- H11C6SN2ClO (Pca21, Z = 4, 294 K, diffraction): cell volume (measured) 966.8 Å³
- Ba2Cd (I4/mmm, 6 atoms per cell, diffraction): cell volume (measured) 277.4 Å³
- Rb2KFeF6 (Fm-3m, Z = 4, single crystal, 293 K, single-crystal X-ray diffraction): cell volume (measured) 697.6 Å³
- HgLi (CsCl type (B2), Pm-3m, Z = 1): cell volume (measured) 35.74 Å³
- Fe2Si (P-3m1, 6 atoms per cell, single crystal, single-crystal X-ray diffraction): cell volume (measured) 69.48 Å³
- LaRu4Sb12 (filled skutterudite, Im-3, Z = 2): cell volume (measured) 798.7 Å³
- TmH2 (fcc, Fm-3m, Z = 4): cell volume (measured) 131.9 Å³
- MgY (cubic, Pm-3m, Z = 1, phase in as-cast multiphase Mg-Ca-Mn-Zr-Y alloy, XRD): cell volume (measured) 54.87 Å³
- NdCoAsO (tetragonal ZrCuSiAs type, P4/nmm, Z = 2, 30 K, powder neutron diffraction): cell volume (measured) 131.8 Å³
- LaCo2P2 (I4/mmm, Z = 2): cell volume (measured) 160.7 Å³
- Zr6Cl12 (Zr6I12 type, R-3, hexagonal axes, Z = 3, X-ray powder diffraction): cell volume (measured) 1280 Å³
- Co2TiSi (Fm-3m, Z = 4): cell volume (measured) 189.4 Å³
- Mg4Rh7As6 (Im-3m, 34 atoms per cell, X-ray diffraction): cell volume (measured) 524.8 Å³
- NaH6ClO5 (P-1, Z = 2, diffraction): cell volume (measured) 280.8 Å³
- PdCu3 (L1_2, Pm-3m, 4 atoms per cell): cell volume (measured) 48.63 Å³
- Cr3Si (cubic, Pm-3n, Z = 2): cell volume (measured) 94.69 Å³